Simulation summary

[optB86b-vdW] BN (P-6m2), at 1.5 GPa: average volume per atom = 8.5 Å³ per atom; vs experiment: BN (F-43m) at ambient pressure: volume = 5.91 Å³/atom (diffraction)